formula & space group & system & functional & result & experiment \\
\hline
Sc2Ir5ZnB2 & P4/mbm & - & DFT (r2SCAN) & imaginary dielectric function ε$_2$ (interband only) at 3 eV 16; imaginary dielectric function ε$_2$ (interband only) at 5 eV 13 & - \\
Tl$_3$MgCd$_2$F$_9$ & P$\bar{3}$m1 & - & r2SCAN+SOC & energy separation of the spin-split valence bands 0.00 meV; VB spin-splitting coefficient α 0.00 eV Å; CB spin splitting 0.00 meV; k-linear conduction-band spin-splitting coefficient 0.00 eV Å & - \\
MnAuZn$_2$ & I4/mmm & - & DFT (r2SCAN) & bare intraband plasma frequency ħω_p 7.16 eV; smallest eigenvalue of the unscreened plasma frequency tensor 6.98 eV; lowest plasmon excitation energy 12.18 eV; −Re(ε)/Im(ε) at a wavelength of 633 nm 0.47; solar absorptance of an opaque sample 35 %; fraction of daylight transmitted by a 10-nm-thick film 35 % & - \\
BaZn$_3$O$_4$ & Pnma & - & DFT (r2SCAN) & E$_{form}$ -1.89 eV atom⁻¹ & - \\
FrNpBr$_6$ & R$\bar{3}$m & - & r2SCAN+U & nearest-neighbour bond length d(Np–Br) 2.69 Å; nearest-neighbour bond length d(Fr–Br) 3.95 Å & - \\
Sc$_6$Rh$_2$Pd & Fmmm & - & DFT (r2SCAN) & average QTAIM charge of Sc 1.13 e; average QTAIM charge of Rh -2.25 e; average QTAIM charge of Pd -1.98 e & - \\
Ca$_2$RhIrZn & Imm2 & - & DFT (r2SCAN) & nearest-neighbour bond length d(Ir–Zn) 2.55 Å; nearest-neighbour bond length d(Rh–Ir) 2.56 Å; nearest-neighbour bond length d(Ca–Ir) 3.02 Å & - \\
MgNb$_2$Be$_2$Ge$_2$ & Immm & - & DFT-PBEsol & E$_{form}$ -0.19 eV atom⁻¹ & - \\
Tl2Cr2TeS6 & C2/m & - & DFT (r2SCAN) & V/N 23.6 Å³ per atom & - \\
Zn$_3$In$_2$Te$_6$ & R3 & positive charge carriers (holes) & HSE06+SOC & maximum PF/τ at 300 K 5.4 ×10¹⁰ W/(m K² s); maximum PF/τ at 600 K 15 ×10¹⁰ W/(m K² s); maximum PF/τ at 900 K 25 ×10¹⁰ W/(m K² s) & - \\
C$_{30}$H$_{20}$ & P$\bar{1}$ & at p = 1 GPa & HSE06+D3 & computed E$_g$ (direct) 2.113 eV & - \\
LiVO(AsO4) & Pnma & - & r2SCAN+U & V/N 11.3 Å³ per atom & volume 11.39 Å³/atom (diffraction) \\